Crystal & Symmetry & System & Method & Remark & Result & experimental value \\
\hline
Pt$_4$Zn$_4$Ga$_3$ & Immm, No. 71 & - & r²SCAN & - & unscreened plasma energy of free electrons 5.76 eV; least unscreened plasma energy over polarisations 5.31 eV; lowest plasmon 14.21 eV; plasmonic quality −ε1/ε2 at 633 nm 0.46; sunlight absorbed by an opaque piece 37 %; daylight through a 10 nm film 36 % & - \\
IrZnGe$_2$ & Cmcm, No. 63 & - & r²SCAN & - & colour CIELAB (L*) 76; colour CIELAB (a*) -2; colour CIELAB (b*) 3; colour CIELAB (C*) 4 & - \\
Ta$_4$Ge & C2, No. 5 & - & r²SCAN & - & energy of formation -0.2 eV/atom & - \\
EuAu & Pnma, No. 62 & - & r2SCAN+U & - & mean spins with what they induce (Eu) 7.29 μB & - \\
SmNi2As2 & P4/nmm & - & r²SCAN & metallic, and in good metals electrons carry most of the heat & electronic thermal conductivity by Wiedemann Franz at 300 K 25 W/(m K); bulk over shear modulus 2.39; longitudinal sound speed 4.91 km/s; transverse sound speed 2.54 km/s; mean sound speed 2.85 km/s; Debye temperature 335 K; minimum lattice thermal conductivity 0.87 W/(m K) & - \\
V$_3$Sb deposited on Si(111) & - & - & r2SCAN with HSE06 band edges & this method failed its lab check & electron barrier 0.31 eV; hole barrier 0.81 eV & - \\
antifluorite magnesium methanide & - & (110)-plane biaxial strain: +1.5% & AK13 & - & mean electronic relative permittivity 8.107; long-wavelength refractive index (mean over directions) 2.847 & - \\
(010)-oriented Bi$_2$AsS$_2$ surface & C2/m, No. 12 & 4.0 Å thick film & GGA-PBEsol & - & surface electron affinity 4.0 eV & - \\
Th$_4$OsSe$_3$ & P2/c, No. 13 & - & r2SCAN+rVV10 & - & density 10.47 g/cm³; energy above competing phases 7 meV/atom; cohesive energy 6.73 eV/atom; states at Fermi level 0.50 per eV per atom & - \\
Ti$_3$TaS$_8$ & R$\bar{3}$m, No. 166 & - & r2SCAN+rVV10 & - & field gradient Vzz (Ti) -2.38 ×10²¹ V/m²; field gradient's asymmetry (Ti) 0.47; quadrupole coupling size (Ti) 14.2 MHz; highest NQR line (Ti) 2.97 MHz; field gradient Vzz (Ta) -11.0 ×10²¹ V/m²; field gradient's asymmetry (Ta) 0.01 & - \\
gallium monoselenide & P$\bar{3}$m1, No. 164 & - & HSE06+D3 & - & volume 24 Å³/atom & GaSe (P63/mmc): volume 24.13 Å³/atom (diffraction) \\
Sc$_3$CuO & Pm$\bar{3}$m, No. 221 & - & GGA-PBEsol & - & density of states within about 0.2 eV of the Fermi level 1.026 states/eV per atom; shear modulus (Hill average) 67.59 GPa; Young's modulus (Hill average) 169.0 GPa; elastic constant C11 207.9 GPa; elastic constant C12 65.33 GPa; elastic constant C44 65.24 GPa & - \\
TmAcWO$_6$ & P312, No. 149 & point defect V$_{O}$ & r2SCAN with HSE06 band edges & further charges may be stable & emission width at 300 K (hole capture at charge +1) 0.72 eV & - \\
ZrPtGa & P$\bar{6}$2m, No. 189 & - & PET-OMAD-S (machine-learned potential) & - & volume 17 Å³/atom & - \\
TaN(10$\bar{1}$1) (P$\bar{6}$m2)/BaCu$_4$S$_3$(010) (Cmcm) interface & - & - & r2SCAN+rVV10 & this method failed a lab check: work of separation & work of separation 2.50 J/m² & - \\
HfCu$_6$Zn$_6$ & Immm, No. 71 & - & r²SCAN & - & unscreened plasma energy of free electrons 4.70 eV; least unscreened plasma energy over polarisations 4.38 eV; lowest plasmon 13.69 eV; plasmonic quality −ε1/ε2 at 633 nm 1.0; sunlight absorbed by an opaque piece 27 %; daylight through a 10 nm film 31 % & - \\